Values from experiment

## SiC (8H, P63mc, 16 atoms per cell)
Measured results
cell volume V: 165 Å³

## EuNbO3 (Imma, Z = 4, 90 K, diffraction)
Measured results
cell volume V: 258.4 Å³

## ZrAl2 (C14, P63/mmc, Z = 4)
Measured results
cell volume V: 210.7 Å³

## NbB2 (AlB2 type, P6/mmm, 3 atoms per cell)
Measured results
cell volume V: 27.37 Å³

## Cs4SiTe4 (P-43n, 72 atoms per cell, 293 K, diffraction)
Measured results
cell volume V: 3430 Å³

## InAs (zinc blende, F-43m, 8 atoms per cell)
Measured results
cell volume V: 221.4 Å³

## KLu3F10 (P63mc, Z = 4, 293 K, diffraction)
Measured results
cell volume V: 736.7 Å³

## TiAu2 (C11b, I4/mmm, Z = 2)
Measured results
cell volume V: 99.52 Å³